Computed values

formula & space group & case & measured & theory & remark & result \\
\hline
Pd2BaP4 & I4/mmm, tetragonal & - & - & r²SCAN with spin–orbit coupling & The undoped crystal's own electrons and holes change the coefficient by 10 μV/K or more up to 10²¹ per cm³ at 300 K, up to 10²¹ at 600 K and up to 10²¹ at 900 K, and the second set's often at heavier doping and lower temperature too. Those values hang on the overlap, and on giving electrons and holes the same relaxation time. r2SCAN can close a real gap. HSE06 gives these bands no gap & conductivity-to-relaxation-time ratio (undoped, a direction, 300 K) 190 ×10¹⁸ per Ω m s; conductivity-to-relaxation-time ratio (undoped, a direction, 600 K) 190 ×10¹⁸ per Ω m s; conductivity-to-relaxation-time ratio (undoped, a direction, 900 K) 200 ×10¹⁸ per Ω m s; intrinsic electrical conductivity in the c direction divided by the relaxation time at 300 K 130 ×10¹⁸ per Ω m s; intrinsic electrical conductivity in the c direction divided by the relaxation time at 600 K 130 ×10¹⁸ per Ω m s; intrinsic electrical conductivity in the c direction divided by the relaxation time at 900 K 130 ×10¹⁸ per Ω m s \\
NaRbS & P4/nmm, tetragonal & substitutional Ca impurity at the Na site (CaNa) & - & r²SCAN+rVV10 with HSE06 band edges & further charges may be stable & (0/+1) thermodynamic transition level above the valence band edge 3.39 eV; (0/+1) thermodynamic transition level below the conduction band edge 0.08 eV \\
Cu2Ni15Sr2 & R-3m, rhombohedral & - & - & r2SCAN & - & mean atomic volume 12.9 Å3/atom \\
B2 RuV & Pm-3m, cubic & - & a = 3 Å (diffraction) & r2SCAN & - & a-axis lattice constant 2.990 Å; volumetric mass density 9.441 g/cm^3; average distance from each atom to its closest neighbor 2.590 Å; avg. distance from V to its 8 NNs 2.590 Å \\
magnesium carbodiimide & R-3m, rhombohedral & +0.5% uniaxial strain along [0001] & - & G0W0+BSE & - & exciton binding energy (lowest direct state) 1.493 eV; 589 nm refractive index with excitonic contributions included 1.814 \\
MnSrLi2Br6 & R3, rhombohedral & - & - & HSE06 & - & magnitude of the largest Mn magnetic moment within atomic spheres 4.57 μ_B \\
Ga2Pd4LaCa & P-6m2, hexagonal & - & - & r2SCAN & - & imaginary dielectric function ε2 (interband only) at 3 eV 8.6; imaginary dielectric function ε2 (interband only) at 5 eV 5.4 \\
MgNi2-type Zn2Nb & - & - & - & r2SCAN & - & high-energy cut-off of the phonon spectrum 40 meV \\
MgPtPdSn & F-43m & - & - & SCAN+rVV10 & - & ΔEf -0.74 eV atom⁻¹ \\
ZrSn2S2Se4 & P3m1 & +2.4% uniaxial strain along [0001], other dimensions held & - & MACE-MPA-0+D3(BJ) (machine-learned potential) & without LO-TO splitting & highest phonon wavenumber at q = 0 (without LO–TO splitting) 309 cm-1 \\
Pt3PdZn2Si4 & C2, monoclinic & - & - & r2SCAN & - & mean atomic volume 16.0 Å3/atom \\
β-Al0.75In0.25GaO3/β-(In0.125Ga0.875)2O3 heterostructure, strained to β-Ga2O3 (−201) & - & - & - & a dielectric-dependent hybrid with spin–orbit coupling & this method failed a lab check: barrier for holes & hole barrier from the first layer into the second layer -0.096 eV \\
Sc4CPS2 & P2/m, monoclinic & - & - & r2SCAN & - & shortest Sc–C bond length 2.36 Å; shortest Sc–P bond length 2.55 Å; shortest Sc–S bond length 2.59 Å \\
zinc chromite & Fd-3m, cubic & - & - & r²SCAN+U & - & zinc phonon band centre 191 cm-1; chromium phonon band centre 325 cm-1; oxygen phonon band centre 496 cm-1 \\
GaAgCu & C2/m, monoclinic & - & - & r2SCAN & - & unscreened Drude plasma energy 7.26 eV; smallest eigenvalue of the unscreened plasma frequency tensor 6.57 eV; energy of the lowest plasmon mode 12.26 eV; quasi-static Q_LSPR (−ε1/ε2) at 633 nm 0.93; solar absorptance of an opaque sample 25 %; luminous transmittance T_lum for a 10 nm thin film 26 % \\
Cs4Au3 & I-43d & - & - & r2SCAN & - & bare plasma frequency ωpl 1.40 eV; square root of the mean-square Fermi velocity 1.63 ×10⁵ m/s; ρ0λ product 44.8 ×10⁻¹⁶ Ω m² \\